hcp Tb: calculated and measured properties

### Lattice constant c
| source | value | notes |
|---|---|---|
| DFT (LDA) | 5.506 Å | calculated |
| DFT-HSE06 | 5.833 Å | calculated |
| DFT-r2SCAN | 5.729 Å | calculated |
| AM05 | 5.59 Å | calculated |
| BEEF-vdW | 5.674 Å | calculated |
| DFT-PBEsol | 5.579 Å | calculated |
| PBE+D3 | 5.604 Å | calculated |
| revPBE+D3 | 5.6 Å | calculated |
| r²SCAN+rVV10 | 5.742 Å | calculated |
| HSE06+D3 | 5.685 Å | calculated |
| r²SCAN0 | 5.906 Å | calculated |
| DFT-PBE | 5.677 Å | calculated |
| RPBE | 5.749 Å | calculated |
| vdW-DF-cx | 5.575 Å | calculated |
| lab | 5.673 Å | hcp |
| lab | 5.697 Å | hcp, 297 K, X-ray diffraction |
| lab | 5.7 Å | cph |

### Transverse speed of sound
| source | value | notes |
|---|---|---|
| DFT-r2SCAN | 1.81 km/s | calculated |
| lab | 1.69 km/s | - |
| lab | 1.7 km/s | - |

### Young's modulus
| source | value | notes |
|---|---|---|
| vdW-DF-cx | 62 GPa | calculated |
| MS2 | 63.2 GPa | calculated |
| vdW-DF3-opt2 | 61.2 GPa | calculated |
| RPBE | 58.1 GPa | calculated |
| DFT-PBE | 58.6 GPa | calculated |
| revTPSS | 63.1 GPa | calculated |
| BLYP | 53 GPa | calculated |
| AM05 | 62.2 GPa | calculated |
| revPBE+D3 | 62.6 GPa | calculated |
| DFT-r2SCAN | 66 GPa | calculated |
| DFT-PBEsol | 61.6 GPa | calculated |
| optB86b-vdW | 61.3 GPa | calculated |
| DFT (LDA) | 60.7 GPa | calculated |
| rev-vdW-DF2 | 60.9 GPa | calculated |
| lab | 55.7 GPa | 300 K |

### Poisson's ratio
| source | value | notes |
|---|---|---|
| vdW-DF2 | 0.272 | calculated |
| vdW-DF3-opt2 | 0.26 | calculated |
| DFT (LDA) | 0.278 | calculated |
| DFT-PBEsol | 0.254 | calculated |
| rev-vdW-DF2 | 0.258 | calculated |
| revPBE+D3 | 0.239 | calculated |
| DFT-PBE | 0.246 | calculated |
| LAK | 0.22 | calculated |
| MS2 | 0.243 | calculated |
| vdW-DF-cx | 0.256 | calculated |
| AM05 | 0.244 | calculated |
| revPBE | 0.238 | calculated |
| DFT-r2SCAN | 0.23 | calculated |
| RPBE | 0.234 | calculated |
| lab | 0.261 | α, 298 K |
| lab | 0.255 | alpha, hcp |

### Volume
| source | value | notes |
|---|---|---|
| PBE+D3 | 30.93 Å³/atom | calculated |
| DFT-r2SCAN | 32.81 Å³/atom | calculated |
| BEEF-vdW | 32.32 Å³/atom | calculated |
| B3LYP | 34.02 Å³/atom | calculated |
| MS2 | 30.81 Å³/atom | calculated |
| DFT-PBE | 32.45 Å³/atom | calculated |
| BLYP | 33.46 Å³/atom | calculated |
| DFT-HSE06 | 33.68 Å³/atom | calculated |
| revPBE | 33.57 Å³/atom | calculated |
| RPBE | 33.99 Å³/atom | calculated |
| DFT (LDA) | 28.81 Å³/atom | calculated |
| revTPSS | 30.95 Å³/atom | calculated |
| DFT-PBEsol | 29.06 Å³/atom | calculated |
| vdW-DF2 | 33.78 Å³/atom | calculated |
| lab | 31.97 Å³/atom | diffraction |
| lab | 32.13 Å³/atom | diffraction |

### C11
| source | value | notes |
|---|---|---|
| DFT-PBEsol | 73.9 GPa | calculated |
| BEEF-vdW | 69.9 GPa | calculated |
| PBE+D3 | 72.9 GPa | calculated |
| optB88-vdW | 72.8 GPa | calculated |
| r²SCAN+rVV10 | 82.2 GPa | calculated |
| DFT-r2SCAN | 79.9 GPa | calculated |
| rVV10 | 72 GPa | calculated |
| revPBE | 65 GPa | calculated |
| DFT (LDA) | 76.6 GPa | calculated |
| revTPSS | 73.3 GPa | calculated |
| BLYP | 64.3 GPa | calculated |
| AM05 | 72.8 GPa | calculated |
| vdW-DF3-opt2 | 74.2 GPa | calculated |
| DFT-PBE | 66.8 GPa | calculated |
| lab | 69.2 GPa | hexagonal, single crystal, 298 K |
| lab | 69.24 GPa | α, close-packed hexagonal, single crystal, 300 K |